## lonsdaleite silicon, [0001] axis strained uniaxially by +0.5%
GGA-PBEsol results
remark: without LO-TO splitting
highest Γ-point phonon frequency: 502 cm⁻¹
experimental value: unstrained Si (4-layer polytype, P63/mmc): highest zone-centre phonon 516 cm⁻¹ (powder, Raman at room temperature)

## Cs2HgBr3Cl [#8]
HSE results
remark: without LO-TO splitting
highest Γ-point phonon frequency: 293 cm⁻¹